[experimental] ZnPH4C3N2O4 (Pbca, 120 atoms per cell, 296 K, diffraction): conventional cell volume = 1292 Å³
[experimental] Ca3La3(BO3)5 (P63mc, 52 atoms per cell): conventional cell volume = 614.4 Å³
[experimental] MoO3 (Pnma, Z = 4, diffraction): conventional cell volume = 203 Å³
[experimental] Bi (rhombohedral, R-3m, 6 atoms per cell, 300 K, hexagonal axes): conventional cell volume = 211.7 Å³
[experimental] In2Se3 (hexagonal, P61, Z = 6): conventional cell volume = 844.9 Å³
[experimental] YFe2Al10 (Cmcm, Z = 4, 295 K, diffraction): conventional cell volume = 820.6 Å³
[experimental] PtP2 (pyrite type, Pa-3, 12 atoms per cell): conventional cell volume = 184.9 Å³
[experimental] C28H16F6PS4 (P-421c, Z = 2, 298 K, diffraction): conventional cell volume = 1225 Å³